Formula, Space group, Case, Theory, Remark, Result, observed
KCdCl2F, P21/m, -, DFT-HSE06, -, calculated E_g (direct) 5.29 eV; calculated SOC-corrected band gap 5.12 eV, -
Ba2TbReO6, Fm-3m, -, DFT-r2SCAN, -, volume 14.8 Å³/atom, -
Fe2Cs7O8, "P21/c, No. 14", -, DFT-HSE06, -, calculated energy gap 1.56 eV, -
Rb5LiSb2, P63/mmc, -, r2SCAN+rVV10 shifted to the HSE06 gap, -, calculated excess of the optical onset over the energy gap 0.42 eV; photon energy hν at the 10 per micron onset of direct absorption 2.01 eV; direct-transition absorption coefficient α(589 nm) 13 per μm; η_max of an ideal 0.5 μm thick solar cell (direct transitions only) 18.4 %, -
LaAuCu2, R3m, "(11-20) surface, 8.6 Å film", optPBE-vdW, -, vacuum work function 3.85 eV, -
ZnHf6Sb2, "P-62m, No. 189", -, DFT-r2SCAN, -, main component V_zz of the EFG tensor at Zn -5.77 ×10²¹ V/m²; asymmetry parameter of the electric field gradient at Zn 0.00; magnitude of the Zn quadrupole coupling constant 17.0 MHz; Zn NQR frequency ν_NQR (highest line) 5.11 MHz; main component V_zz of the EFG tensor at Sb 2.30 ×10²¹ V/m²; asymmetry parameter of the electric field gradient at Sb 0.00, -
NaRhSe2, R-3m, -, DFT-HSE06, -, calculated minimum direct band gap 1.834 eV, -
Al2CuNi2, "C2/c, No. 15", -, DFT-r2SCAN, -, absorption cross section per unit volume of a small sphere in water from 400 to 700 nm 19 μm²/μm³; absorption cross section per unit volume of a small sphere in water from 700 to 1350 nm 4.6 μm²/μm³, -
In3ZnZr2, "Cmmm, No. 65", -, DFT-r2SCAN, -, magnitude of the Zn quadrupole coupling constant 13.3 MHz; Zn NQR frequency ν_NQR (highest line) 3.92 MHz, -
amorphous La27Te73 oxide, -, -, r2SCAN+rVV10, a learned potential made the glass; this method failed its lab check; its conductivities tend to be low, Allen-Feldman thermal conductivity at 100 K 0.296 W m-1 K-1; Allen-Feldman thermal conductivity at 150 K 0.370 W m-1 K-1; Allen-Feldman thermal conductivity at 200 K 0.419 W m-1 K-1; Allen-Feldman thermal conductivity at 250 K 0.454 W m-1 K-1; Allen-Feldman thermal conductivity at 400 K 0.510 W m-1 K-1; Allen-Feldman thermal conductivity at 500 K 0.527 W m-1 K-1, -
La2PBr2, "P-3m1, No. 164", -, vdW-DF3-opt2, -, exfoliation energy (E_exf) 13.43 meV/Å², -
IrY3, "Pnma, No. 62", -, DFT-r2SCAN, -, "optical dielectric constant (real part, 633 nm) -1.7; imaginary relative permittivity (2nk) at 633 nm 16", -
RbAgS4, P212121, -, r2SCAN+rVV10, -, average atomic basin volume of rubidium from Bader analysis 27.1 Å³; average atomic basin volume of silver from Bader analysis 21.1 Å³; average atomic basin volume of sulfur from Bader analysis 25.7 Å³, -
CrVP, "P-31m, No. 162", -, mBEEF, -, density of electronic states g(E) within roughly 0.4 eV on either side of the Fermi level 0.549 states/eV per atom, -
VTiS4, "C2/m, No. 12", -, r2SCAN+rVV10, -, Ti 3d PDOS at E_F (states/eV/Ti atom) 0.18; V 3d PDOS at E_F (states/eV/V atom) 0.92; S 3p PDOS at E_F (states/eV/S atom) 0.16, -
Mg2Cs3F7, "I4/mmm, No. 139", -, DFT-r2SCAN, -, D_calc 4.76 g/cm3; decomposition energy ΔE_d (compound minus competing phases) 27 meV/atom; energy of cohesion 4.36 eV/atom, -
radium sulphide, "P63/mmc, No. 194", -, DFT-PBEsol, -, volume 34.0 Å³/atom, -
Zr2V3Al, R-3m, -, DFT-PBEsol, -, bulk modulus B 141 GPa, -
CuRhSrGe2, "I-4m2, No. 119", -, DFT-r2SCAN, -, calculated energy gap 0.00 eV, -
Al4InN2P3, "R3m, No. 160", -, DFT-r2SCAN, doubtful: the gap is so narrow that the bands may be inverted, hole eff. mass (directional harmonic avg.) 0.312 mₑ, -
monoclinic TaS3, P21/m, at 600 K, r2SCAN+rVV10, "metallic, and in good metals electrons carry most of the heat; the lattice part leaves out scattering by electrons, so may be too high", phonon thermal conductivity (κ_ph) 3.4 W m-1 K-1; phonon thermal conductivity of the isotopically pure crystal 3.5 W m-1 K-1; lattice thermal conductivity at a crystallite size of 100 nm 2.6 W m-1 K-1; lattice thermal diffusivity α_L 1.6 mm²/s; C_V 2.13 MJ/(m³ K); heat-capacity-weighted anharmonic linewidth-to-frequency ratio in percent 2.3, -
Sc2Ni2Zn, C2/c, -, DFT-r2SCAN, "metallic, and in good metals electrons carry most of the heat", ratio of bulk modulus to shear modulus 3.35; P-wave velocity V_P 5.19 km s⁻¹; transverse speed of sound 2.40 km s⁻¹; average elastic wave velocity v_m 2.70 km s⁻¹; Debye temperature T_D 321 K; theoretical minimum κ_L 0.89 W m-1 K-1, -
Al11Ga3, "Immm, No. 71", -, DFT-r2SCAN, -, N(E_F) 0.35 per eV per atom, -
VBeNaO4, "I-4, No. 82", -, DFT-r2SCAN, -, average electron effective mass 5.10 mₑ, -
PdCo2Ti2, "P4/mbm, No. 127", "(100) facet, t_film = 6.7 Å", r2SCAN+rVV10, -, surface energy per unit area 2.57 J m-2, -
V3Pd6Zn2Cd, Cmmm, -, r2SCAN+SOC, doubtful: it includes the strain energy of another functional's geometry, energy relative to the composition-weighted average of VPd2Zn and VPd2Cd in their P4/mmm forms 14.74 meV/atom, -
AuCu2SbS4, "I-42m, No. 121", -, DFT-r2SCAN, -, density of states at the Fermi level with spin-orbit coupling 0.05 per eV per atom, -
Ni5Th3, "P-62m, No. 189", -, DFT-r2SCAN, -, ⟨ε_2^inter⟩ (800–2500 nm) 41, -
NpPaO4, "R-3m, No. 166", -, r2SCAN+U, -, Pa 6d orbital occupancy per atom 1.5; normalized first moment of the occupied Pa 6d projected density of states about the VBM -6.07 eV; Pa 5f orbital occupancy per atom 1.5; normalized first moment of the occupied Pa 5f projected density of states about the VBM -4.41 eV; Np 6d orbital occupancy per atom 1.1; normalized first moment of the occupied Np 6d projected density of states about the VBM -5.43 eV, -
tantalum(IV) selenide, "R-3m, No. 166", -, rev-vdW-DF2, -, volume 22.0 Å³/atom, TaSe2 (P63/mmc): volume 21.58 Å³/atom (diffraction)
Cu2P, "Fm-3m, No. 225", -, DFT-r2SCAN, -, bulk modulus B 132 GPa, -
ZnIr6Fe, "P4/mmm, No. 123", -, DFT-r2SCAN, -, Fe 3d orbital occupancy per atom 6.5; centroid of the occupied Fe 3d PDOS (E_F = 0) -3.55 eV; Ir 5d orbital occupancy per atom 8.0; centroid of the occupied Ir 5d PDOS (E_F = 0) -3.32 eV; Zn 3d orbital occupancy per atom 10; centroid of the occupied Zn 3d PDOS (E_F = 0) -7.25 eV, -